1. indium(III) antimonide (P4/nmm, tetragonal): r2SCAN+D3(BJ) volume 28.9 Å³/atom; vs experiment: InSb (F-43m): volume 33.98 Å³/atom (diffraction)